According to r²SCAN+U, Mn2ZnGeO6 [R3] (at 300 K) has a phonon thermal conductivity (κph) of 6.6 W m-1 K-1, an isotopically pure κph of 6.7 W m-1 K-1, a phonon thermal conductivity κph in grains of size 100 nm of 4.2 W m-1 K-1, a lattice thermal diffusivity of 2.2 mm²/s, a CV of 3.07 MJ/(m³ K) and a mode-heat-capacity-weighted average anharmonic linewidth as a percentage of frequency of 1.8.

Experimentally, HfO2 (phase not stated) has a thermal conductivity of 1.14 W/(m K) (298 to 698 K). According to DFT (r2SCAN), hafnia [Pmn21] (at 300 K) has a phonon thermal conductivity (κph) of 13 W m-1 K-1, an isotopically pure κph of 13 W m-1 K-1, a phonon thermal conductivity κph in grains of size 100 nm of 7.7 W m-1 K-1, a lattice thermal diffusivity of 4.7 mm²/s, a CV of 2.81 MJ/(m³ K) and a mode-heat-capacity-weighted average anharmonic linewidth as a percentage of frequency of 2.0.

At the r²SCAN+rVV10 level, InSiSe3 [P-31m] (at 600 K) shows a phonon thermal conductivity (κph) of 1.7 W m-1 K-1, an isotopically pure κph of 1.7 W m-1 K-1, a phonon thermal conductivity κph in grains of size 100 nm of 1.2 W m-1 K-1, a lattice thermal diffusivity of 1.0 mm²/s, a CV of 1.62 MJ/(m³ K) and a mode-heat-capacity-weighted average anharmonic linewidth as a percentage of frequency of 3.9.

At the DFT (r2SCAN) level, BP [R-3m] (at 600 K) shows a phonon thermal conductivity (κph) of 140 W m-1 K-1, an isotopically pure κph of 150 W m-1 K-1, a phonon thermal conductivity κph in grains of size 100 nm of 63 W m-1 K-1, a lattice thermal diffusivity of 46 mm²/s, a CV of 3.03 MJ/(m³ K) and a mode-heat-capacity-weighted average anharmonic linewidth as a percentage of frequency of 0.38.

At the DFT (r2SCAN) level, strontium thiogallate [I422] (at 600 K) shows a phonon thermal conductivity (κph) of 1.8 W m-1 K-1, an isotopically pure κph of 1.8 W m-1 K-1, a phonon thermal conductivity κph in grains of size 100 nm of 1.5 W m-1 K-1, a lattice thermal diffusivity of 1.0 mm²/s, a CV of 1.70 MJ/(m³ K) and a mode-heat-capacity-weighted average anharmonic linewidth as a percentage of frequency of 5.6.

According to DFT (r2SCAN), RuO2F [Pnna] (at 600 K) has a phonon thermal conductivity (κph) of 4.6 W m-1 K-1, an isotopically pure κph of 4.7 W m-1 K-1, a phonon thermal conductivity κph in grains of size 100 nm of 3.7 W m-1 K-1, a lattice thermal diffusivity of 1.6 mm²/s, a CV of 2.87 MJ/(m³ K) and a mode-heat-capacity-weighted average anharmonic linewidth as a percentage of frequency of 3.3.

In experiments on GaTe (C2/m), the thermal conductivity is 8 W/(m K) (single crystal, 300 K, laser flash). According to DFT (r2SCAN), rock-salt GaTe [Fm-3m] (at 300 K) (remark: metallic, and in good metals electrons carry most of the heat; the lattice part leaves out scattering by electrons, so may be too high) has a phonon thermal conductivity (κph) of 2.7 W m-1 K-1, an isotopically pure κph of 2.8 W m-1 K-1, a phonon thermal conductivity κph in grains of size 100 nm of 2.5 W m-1 K-1, a lattice thermal diffusivity of 1.7 mm²/s, a CV of 1.62 MJ/(m³ K) and a mode-heat-capacity-weighted average anharmonic linewidth as a percentage of frequency of 4.5.

At the r²SCAN+rVV10 level, AlInBaTe4 [P4/nbm] (at 600 K) shows a phonon thermal conductivity (κph) of 0.87 W m-1 K-1, an isotopically pure κph of 0.88 W m-1 K-1, a phonon thermal conductivity κph in grains of size 100 nm of 0.69 W m-1 K-1, a lattice thermal diffusivity of 0.79 mm²/s, a CV of 1.11 MJ/(m³ K) and a mode-heat-capacity-weighted average anharmonic linewidth as a percentage of frequency of 3.3.

At the r²SCAN+U level, NdFe3(BO3)4 [R32] (at 300 K) shows a lattice contribution to the thermal conductivity parallel to a of 3.6 W m-1 K-1, a κL along b of 3.6 W m-1 K-1 and a κL,c of 4.1 W m-1 K-1.

According to DFT (r2SCAN), YAlS3 [Pnma] (at 600 K) has a lattice contribution to the thermal conductivity parallel to a of 1.5 W m-1 K-1, a κL along b of 1.5 W m-1 K-1 and a κL,c of 1.3 W m-1 K-1.

According to DFT (r2SCAN), AlSO4F [C2/c] (at 600 K) has a phonon thermal conductivity (κph) of 3.6 W m-1 K-1, an isotopically pure κph of 3.6 W m-1 K-1, a phonon thermal conductivity κph in grains of size 100 nm of 3.4 W m-1 K-1, a lattice thermal diffusivity of 1.1 mm²/s, a CV of 3.21 MJ/(m³ K) and a mode-heat-capacity-weighted average anharmonic linewidth as a percentage of frequency of 3.5.

According to r²SCAN+rVV10, AuPdF6 [P-1] (at 300 K) has a lattice contribution to the thermal conductivity parallel to a of 2.4 W m-1 K-1, a κL along b of 2.2 W m-1 K-1 and a κL,c of 3.9 W m-1 K-1.

According to r²SCAN+rVV10, GeSe [R-3m] (at 600 K) has a lattice contribution to the thermal conductivity parallel to a of 4.0 W m-1 K-1, a κL along b of 4.0 W m-1 K-1 and a κL,c of 0.59 W m-1 K-1.

At the DFT (r2SCAN) level, In3MnMg2S8 [C2/m] (at 300 K) shows a phonon thermal conductivity (κph) of 4.3 W m-1 K-1, an isotopically pure κph of 4.3 W m-1 K-1, a phonon thermal conductivity κph in grains of size 100 nm of 2.4 W m-1 K-1, a lattice thermal diffusivity of 2.5 mm²/s, a CV of 1.73 MJ/(m³ K) and a mode-heat-capacity-weighted average anharmonic linewidth as a percentage of frequency of 2.2.

According to r²SCAN+U, magnesioferrite (magnesium ferrite) (at 300 K) has a phonon thermal conductivity (κph) of 22 W m-1 K-1, an isotopically pure κph of 22 W m-1 K-1, a phonon thermal conductivity κph in grains of size 100 nm of 9.5 W m-1 K-1, a lattice thermal diffusivity of 7.4 mm²/s, a CV of 2.90 MJ/(m³ K) and a mode-heat-capacity-weighted average anharmonic linewidth as a percentage of frequency of 1.7.

At the DFT (r2SCAN) level, PrSO5H [P21/c] (at 300 K) shows a lattice contribution to the thermal conductivity parallel to a of 2.8 W m-1 K-1, a κL along b of 2.0 W m-1 K-1 and a κL,c of 2.2 W m-1 K-1.